Calculations on orthorhombic gadolinium aluminate with r2SCAN+D4 yield a V/N of 10 Å3/atom. When GdAlO3 (Pnma) is measured, the volume is 10.38 Å³/atom (295 K, diffraction).
With r²SCAN, we obtain for tetragonal NiRh2Zn4 [I4/mmm] a ħω_p of 4.12 eV, a r.m.s. Fermi speed of 7.35 ×10⁵ m/s, a ρλ of 21.7 ×10⁻¹⁶ Ω m², a lowest plasma frequency ω_p of 3.50 eV, an ω_p,max of 4.39 eV and an electrical resistivity times electron mean free path (ρ·λ) for transport along the best axis of 19.3 ×10⁻¹⁶ Ω m².
With SevenNet-0 (machine-learned potential), we obtain for Sc3Au2Zn2Ge2 [Cm] (remark: without LO-TO splitting) a highest-frequency Γ mode without LO–TO splitting of 221 cm⁻¹.
With r2SCAN+rVV10, we obtain for Sn2NiF6 [P-3] (spins ferromagnetic) a CBM effective mass of 2.08 m_0.
With r²SCAN, we obtain for cubic NbNi2Zn [Fm-3m] an imaginary part of the interband dielectric function at 0.5 eV of 68, an imaginary part of the interband dielectric function at 0.75 eV of 42, an imaginary part of the interband dielectric function at 1 eV of 19, an imaginary part of the interband dielectric function at 1.25 eV of 15, an imaginary part of the interband dielectric function at 1.5 eV of 14 and an imaginary part of the interband dielectric function at 2 eV of 28.
With r2SCAN+rVV10, we obtain for a ThOSe(001)/La2O2S(01-11) stack a work of separation W_sep of 0.614 J/m^2, a minimum interfacial distance of 2.27 angstrom and an interfacial dipole of 1.39 eV.
Calculations on Na4Al3Ge3O12Cl [P-43n] with r²SCAN yield a C11 of 80.7 GPa, a C12 of 44.3 GPa and a C44 of 31.1 GPa.
Calculations on Cd3AlO4 [I-42m] with r²SCAN yield a density of 6.09 g cm⁻³, a signed distance to the hull of all other phases (positive above) of 95 meV/atom, a cohesive energy per atom of 3.98 eV per atom and a total density of states (TDOS) at E_F of 0.11 per eV per atom.
With r²SCAN, we obtain for tetragonal DyIr2Si2 [P4/nmm] an occupation n_5d per Dy atom of 2.1, an occupied Dy 5d band center relative to the Fermi level of -3.06 eV, an occupation n_5d per Ir atom of 8.1, an occupied Ir 5d band center relative to the Fermi level of -3.52 eV, an occupation n_3p per Si atom of 2.8 and an occupied Si 3p band center relative to the Fermi level of -4.36 eV.
With HSE06, we obtain for substitutional Cu on the Zn site in orthorhombic Cd3ZnSSe3 [Amm2] (1 in 4) a substitution energy E_sub of 2.1 eV.
With r2SCAN with spin–orbit coupling, we obtain for p-type conduction in orthorhombic calcium orthostannate (Ca2SnO4) [Pbam] a thermoelectric power at 300 K and a carrier density of 1e+18 cm⁻³ of 776 μV/K, a thermoelectric power at 300 K and a carrier density of 1e+19 cm⁻³ of 578 μV/K, a thermoelectric power at 300 K and a carrier density of 1e+20 cm⁻³ of 381 μV/K and a thermoelectric power at 300 K and a carrier density of 1e+21 cm⁻³ of 194 μV/K.
With HSE12, we obtain for Ta2MoO8 [Cmm2] (on the lattice of V2MoO8) a theoretical E_gap of 3.3 eV.